Q: What does PBEsol+DMFT at 600 K, paramagnetic give for CrSb3O6 (#160) (double counting: following, kelvin: 600)?
A: The calculated energy gap of the paramagnetic state from dynamical mean-field theory is 2.4 eV, the maximum persistent local magnetic moment along one axis in the paramagnetic state (DMFT) is 2.9 μB and the largest DMFT instantaneous local moment m_inst along the spin quantisation axis is 3.05 μB.

Task: estimate the r2SCAN+rVV10 result for SrZnVO4(OH) (#19).
Answer: ΔHf -2.47 eV per atom

Task: estimate the rev-vdW-DF2 result for KAuTe2 (#12).
Answer: theoretical density 5.97 g/cm^3 and energy relative to competing phases 101 meV atom⁻¹

Task: estimate the DFT-r2SCAN result for LaRhC2 (#38).
Answer: room-temperature resistivity 86.5 micro-ohm cm

Q: What does r2SCAN+rVV10 give for Tl4WMoO8 (#1)?
A: The net magnetization is 0.00 μ_B/atom.

Q: What does PET-OMat-S+D3(BJ) (machine-learned potential) give for rock-salt BaS (Fm-3m) (+1.5% biaxial strain in the (111) plane)?
A: The volume is 33.1 Å^3/atom.
Experimentally, unstrained BaS (Fm-3m) has a volume of 32.58 Å³/atom (diffraction).

Q: What does r2SCAN, of the electrons alone give for Na2PtSe2 (#36)?
A: The birefringence magnitude is 0.906.

Q: What does r2SCAN+rVV10 give for Sr3Pd3GeP2 (#187)?
A: The volume is 22.5 Å^3/atom.